Calculated properties

Formula, Symmetry, System, Theory, Mean atomic volume [Å^3/atom], measured
LaNb7Cr16, P-43m, -, DFT-r2SCAN, 15.0, -
Au5SbS4, #2, -, r2SCAN+rVV10, 25.7, -
Ba9Y2Si6O24, #148, -, DFT-r2SCAN, 15.8, -
BaNd2ZnO5, #140, -, r2SCAN+rVV10, 14.6, volume = 14.72 Å³/atom (diffraction)
Zr2W3TiC6, #99, -, DFT-r2SCAN, 11.2, -
YHfCu4Al2, #187, -, DFT-r2SCAN, 16.1, -
LiCo2IO6, #146, +0.75% biaxial strain in the (10-10) plane, DFT-r2SCAN, 9.9, -
double perovskite Sr2InReO6, -, -, DFT-r2SCAN, 13.2, -
ordered Ba0.5Ca0.5Si2, #62, -, LAK, 26.5, -
NbIrCo, Cmcm, -, SevenNet-0 (machine-learned potential), 14.2, -
Mg3PtN, #221, -, DFT-r2SCAN, 14.5, -
AgGeIO6, #163, -, DFT-r2SCAN, 12.9, -